DFT results

Formula; Space group; Case; observed; Method; Remark; Static k value
ordered CaSe0.8S0.2; Immm; -; -; r2SCAN and r2SCAN+rVV10; -; 10.8
LaCaON; P4/mmm; -; -; r2SCAN; -; 191.0
AlSiP; Cm; -; -; r2SCAN+D3(BJ); -; 10.5
ordered ZnTe0.5Se0.5; I-42d; -; -; r2SCAN and r2SCAN+rVV10; -; 10.0
defect chalcopyrite Al2HgSe4; -; -; -; r2SCAN; -; 11.0
CuNaC2; P4/mmm; +1% [100] uniaxial strain, lateral dimensions fixed; -; r2SCAN; doubtful; 6.5
InS; R-3m; -; -; r2SCAN and r2SCAN+rVV10; -; 8.7
MgZnSn2As4; I-4; -; -; r2SCAN and r2SCAN+rVV10; -; 13.8
Tutton salt Rb2Co(SO4)2·6H2O; -; -; -; r2SCAN+U and HSE06; -; 5.0
MoCuO4-III; -; -; -; PBEsol+U; -; 17.1
Ruddlesden-Popper MnCa2O4; I41/acd; -; -; r2SCAN+U and HSE06; -; 21.6
ordered Ga0.2Sc0.6Al0.2N; P1; -; -; PBEsol; -; 12.0
rock-salt CaO; Fm-3m; -; static permittivity = 11.1 (infrared dielectric response); PBEsol; -; 15.4
Cu2BaS2; Pnma; -; -; r2SCAN; -; 16.3
ordered Cd0.25Zn0.75Te0.5Se0.5; Pmm2; -; -; PBEsol; doubtful; 11.6
TiCr3Mg2S8; R-3m; -; -; r2SCAN and HSE06; -; 10.7
BeCdZn2S4; R3m; +3% biaxial strain in the (0001) plane, other dimensions held; -; r2SCAN; -; 10.0
UK2O4; Cmmm; -; -; GAM; -; 9.6
CuDyOSe; P4/nmm; -; -; r2SCAN; -; 18.3
MgSc2S4; R3m; -; -; r2SCAN; -; 17.6
MnBPO; Pmc21; -; -; r2SCAN+U and HSE06; -; 15.6
BaSrZr2O6; Pmm2; -; -; PBEsol; -; 117.8
wakefieldite (VYO4); -; -; static permittivity = 11.03 (polycrystal, microwave TE01δ resonator); PBE0; -; 11.4
MgAu2(SO4)4; Fdd2; -; -; r2SCAN; -; 5.8
V2O3; C2/c; -; -; PBEsol+U; -; 17.2
SrNa2P4O12; P4/nbm; -; -; r2SCAN; -; 6.7
Y3Pb2SbTe8; C2/m; -; -; r2SCAN+rVV10; -; 31.0
Ga4CdSb4Se; R3m; -; -; r2SCAN and r2SCAN+rVV10; -; 15.1
WLaBa2O6; C2/m; -; -; r2SCAN+U and HSE06; -; 32.0
ordered Cs0.5Rb0.5H2N; Pm; same cell size and shape as CsKH4N2; -; PBEsol; -; 17.4
BiAgS2; R-3m; -; -; r2SCAN; -; 88.2
TaO2F; Cc; -; TaO2F (alloy, Pm-3m): static permittivity = 60 (film, impedance analyser); r2SCAN; -; 43.8